As3Ca3NbO [Pnma]
functional: HSE06 hybrid DFT
computed least direct gap: 1.82 eV
computed band gap with spin-orbit coupling: 1.77 eV

ordered Cd1.5Zn1.5B2O6 [R3]
functional: HSE06 hybrid DFT
computed least direct gap: 3.85 eV
computed band gap with spin-orbit coupling: 3.85 eV

Tl4SnTe3 (thallium tin telluride) [I4/mcm]
functional: HSE06 hybrid DFT
computed least direct gap: 0.22 eV
computed band gap with spin-orbit coupling: 0.06 eV
computed least direct gap with spin-orbit coupling: 0.06 eV

Ba3Ag(PF6)8 [Amm2]
functional: HSE06+D3
computed least direct gap: 2.74 eV
density: 3.24 g/cm³

C12H22B12Cl12N4 [P-1]
functional: HSE06 hybrid DFT
computed least direct gap: 4.76 eV
computed band gap with spin-orbit coupling: 4.70 eV

Ba3Sm2O6 (barium samarium oxide) [R-3c]
functional: r²SCANh
remark: 4f levels left out
computed least direct gap: 4.58 eV
computed band gap with spin-orbit coupling: 4.52 eV

O6Se2Ti [P2_1/c]
functional: GW (G0W0 from r²SCAN)
computed least direct gap: 4.66 eV
quasiparticle weight at valence top: 0.74
quasiparticle weight at conduction bottom: 0.73
computed band gap with spin-orbit coupling: 4.59 eV
computed least direct gap with spin-orbit coupling: 4.66 eV

Cs2Lu4MgTe8 (cesium lutetium magnesium telluride) [Pmma]
functional: HSE06 hybrid DFT
computed least direct gap: 1.68 eV
computed band gap with spin-orbit coupling: 1.37 eV

CuHgF3 (copper mercury fluoride) [P-1]
functional: HSE06 hybrid DFT
computed least direct gap: 3.66 eV
computed band gap with spin-orbit coupling: 3.53 eV

AlCaO6SmTi [Pc]
functional: B3LYP
remark: 4f levels left out
computed least direct gap: 5.19 eV
computed band gap with spin-orbit coupling: 5.17 eV

Zn3As2 [P-1]
functional: HSE06 hybrid DFT
computed least direct gap: 0.97 eV
expt.: Zn3As2 (I41/acd): band gap 1.0 eV

ordered Mg0.2Zn0.8Te [P3m1]
functional: r²SCAN+rVV10
computed least direct gap: 1.83 eV
computed band gap with spin-orbit coupling: 1.56 eV